{"formula": "NaBaAgSnSe4", "sg": "I-4", "xc": "r2SCAN+rVV10", "average volume per atom [Å^3/atom]": 28.5}
{"formula": "Al2Te3", "sg": "I41md", "xc": "GGA-PBEsol", "average volume per atom [Å^3/atom]": 34.5}
{"formula": "WMoPd4", "sg": "P4/mmm", "xc": "EAM (force field)", "average volume per atom [Å^3/atom]": 15.9}
{"formula": "Sr2Ag4SnBi3", "sg": "P-4m2", "xc": "r2SCAN+rVV10", "average volume per atom [Å^3/atom]": 27.1}
{"formula": "Rb2Ag2SeTe", "sg": "P-6m2", "case": "-1% biaxial strain parallel to (10-10)", "xc": "PET-MAD-S 1.6 (machine-learned potential)", "average volume per atom [Å^3/atom]": 31.7}
{"formula": "Zn5S4Te", "sg": "I-4", "xc": "AM05", "average volume per atom [Å^3/atom]": 20.9}
{"formula": "KZnCoH6", "sg": "P312", "case": "at p = 20 GPa", "xc": "GGA-PBEsol", "average volume per atom [Å^3/atom]": 7.1}
{"formula": "Ag2Te3", "sg": "Immm", "xc": "r2SCAN+SOC", "average volume per atom [Å^3/atom]": 28.9}
{"formula": "CuInSbS4", "sg": "Imma", "xc": "HSE", "average volume per atom [Å^3/atom]": 21.3}
{"formula": "La4Ni2HfTiO12", "sg": "P-1", "xc": "r2SCAN+U", "average volume per atom [Å^3/atom]": 12.7}
{"formula": "Cs2Tm2HfS6", "sg": "C2/m", "xc": "r2SCAN+rVV10", "average volume per atom [Å^3/atom]": 28.6}
{"formula": "MnCo2Sn3", "sg": "Cmmm", "xc": "r²SCAN", "average volume per atom [Å^3/atom]": 17.8}
{"formula": "TlGeSbI6", "sg": "P312", "xc": "WC", "average volume per atom [Å^3/atom]": 41.4}
{"formula": "Y3Pt7Ag2", "sg": "R-3m", "xc": "r²SCAN", "average volume per atom [Å^3/atom]": 18.7}
{"formula": "Ca8FeGe", "sg": "P4/nmm", "xc": "r²SCAN", "average volume per atom [Å^3/atom]": 36.5}
{"formula": "Y3Cu3SiGe2", "sg": "P-62m", "xc": "DFT-LDA", "average volume per atom [Å^3/atom]": 17.3}
{"formula": "RbLaSnBr6", "sg": "P312", "case": "+2% biaxial strain parallel to (11-20)", "xc": "PET-OMat-S (machine-learned potential)", "average volume per atom [Å^3/atom]": 44.8}
{"formula": "GePb2Si2C4Sn", "sg": "P1", "case": "+0.5% uniaxial deformation along [001]", "xc": "r²SCAN", "average volume per atom [Å^3/atom]": 16.2}
{"formula": "Ta2Cr3Ge", "sg": "P63/mmc", "xc": "r²SCAN", "average volume per atom [Å^3/atom]": 13.9}
{"formula": "trirutile CoTa2O6", "experimental value": "volume = 11.43 Å³/atom (diffraction)", "xc": "HSE", "average volume per atom [Å^3/atom]": 11.4}
{"formula": "NbS", "sg": "P-6m2", "experimental value": "volume = 15.55 Å³/atom (diffraction)", "xc": "DFT-LDA", "average volume per atom [Å^3/atom]": 14.8}
{"formula": "Pd6Cu2AgZn3", "sg": "P-1", "xc": "SG4", "average volume per atom [Å^3/atom]": 14.0}
{"formula": "MnIr3", "sg": "Pmmn", "xc": "r²SCAN", "average volume per atom [Å^3/atom]": 13.9}
{"formula": "CaSc2Pd3", "sg": "P4/mmm", "xc": "r2SCAN+rVV10", "average volume per atom [Å^3/atom]": 18.9}